1. Ga3SiCN3 in Pm, substitutional Sb on the Si site: the study of a defect (r²SCAN, against HSE06's band edges, with one trapped carrier's self-interaction removed) defect formation energy at mid-gap under the most favorable growth conditions 3.34 eV
2. Tl2TaBr4Cl2 in C2/m: r²SCAN+rVV10 hull distance 19 meV per atom, cohesion energy 3.57 eV/atom, mass density 6.22 g/cm^3, ΔH_f (incl. SOC) -1.124 eV/atom
3. CsGa3F9 in P6/mmm: r2SCAN root mean square Fermi velocity 6.97 10⁵ m/s, plasma frequency for light polarized along a 1.76 eV, plasma frequency ω_p along b 1.76 eV, unscreened plasma frequency along c 3.19 eV
4. Mn4Be3S6Se in R3m: r2SCAN magnetic moment per atom 1.43 Bohr magnetons per atom
5. beryllium orthovanadate (Be3V2O8) in R3: r2SCAN cell volume per atom 10.7 Å³/atom
6. Pd2As on top of GaN(000-1): r²SCAN with HSE06 band edges (remark: this method failed its lab check) φ_Bn 2.55 eV, φ_Bp 0.60 eV
7. Ni19Ge12 in C2: r2SCAN elastic constant C46 5.8 GPa
8. potassium lead hexanitrocuprate(II) (K2PbCu(NO2)6) in Fmmm: r2SCAN hull distance 138 meV per atom, cohesion energy 3.88 eV/atom, mass density 3.45 g/cm^3, ΔH_f (incl. SOC) -0.628 eV/atom
9. Lu6IrO12 in R-3, absolute temperature 600 K: r2SCAN upper cut-off frequency enclosing 50% of the integrated spectral thermal conductivity κ(ω) 48 cm⁻¹, upper cut-off frequency enclosing 90% of the integrated spectral thermal conductivity κ(ω) 222 cm⁻¹
10. SrCu2GaAl in Imm2: r2SCAN spectral width of the hyperbolic regime 0.00 eV, average interband ε₂ between 800 and 2500 nm 30
11. FeRhO3 in P63/mmc: r²SCAN+U shear modulus G 83 GPa, tensile modulus 221 GPa
12. La3FeAl3Si2 in P-62m: r2SCAN ΔH_f -0.54 eV/atom
13. Pd9GaSb2 in P4/mmm: r2SCAN average interband ε₂ between 800 and 2500 nm 39
14. ScGaTi2Ta2O12 in Cmm2, (100) facet: r2SCAN E_surf 0.81 J/m²
15. Sr5Ca4MgTe10 in R-3m: Meep, on r²SCAN with the gap of HSE06 WGP transmittance at 248 nm 41 %
16. CaZnSbH in P3m1, 121Sb Mössbauer resonance: r2SCAN Sb isomer shift relative to InSb 1.66 mm/s, quadrupolar coupling constant at the Sb nucleus 3.76 mm/s, principal component of the electric field gradient at the antimony site -8.59 ×10²¹ V/m², η of the EFG at Sb 0.00
17. NiRh4 in I4/m: r2SCAN ΔH_f 0.03 eV/atom
18. Na2SbBr5 in C2: r²SCAN+rVV10 electron effective mass along [010] 0.12 m_0, conduction-band effective mass along c 15 m_0, electron effective mass m* parallel to the reciprocal axis a* 45 m_0
19. NaUS3 in P21/m: r²SCAN+rVV10 hull distance 132 meV per atom, cohesion energy 4.72 eV/atom, mass density 4.55 g/cm^3, ΔH_f (incl. SOC) -1.465 eV/atom
20. Sr3CdPdO6 in R-3c: r2SCAN avg. Bader charge (Sr) 1.60 e, avg. Bader charge (Cd) 1.19 e, avg. Bader charge (Pd) 1.37 e, avg. Bader charge (O) -1.22 e
21. YOF(0001) covered by PbS(111): r²SCAN+rVV10 separation work 0.18 J/m², shortest interatomic distance across the interface 2.86 angstrom, interface dipole potential 0.10 eV
22. liberite (lithium beryllium silicate): HSE06 cell volume per atom 8.8 Å³/atom [measured: volume 8.88 Å³/atom (diffraction)]
23. Ag2CdSiS4 in Pmn21, -2.4% isotropic strain within the (010) plane: PBEsol lowest zone-centre optic mode frequency (negative when imaginary) 29.75 cm⁻¹
24. Ba3RuO6 in P21/c: r2SCAN m*_h,b 4.5 m_0, hole mass parallel to the c-axis 8.4 m_0